crystal, symmetry, system, theory, result, measured
RbZn2BO3Br2, R32, "neutral B-site vacancy, 36-atom cell", HSE, theoretical widest gap in the density of states around EF 2.818 eV; theoretical HOMO-LUMO energy gap ΔEHL 2.818 eV; total magnetization of the cell 3 μ_B; largest local spin magnetic moment μ_spin 0.881 μ_B, undoped RbZn2BO3Br2 (R32): optical gap 5.79 eV (UV absorption edge)
stannite Cu2HgSnSe4, -, "+2% biaxial strain in the (001) plane, other dimensions held", r²SCAN, mean nearest-neighbor separation 2.509 Å; minimum first-shell coordination distance d_min of Cu 2.456 Å; first-shell Cu bond distance (max.) 2.456 Å, -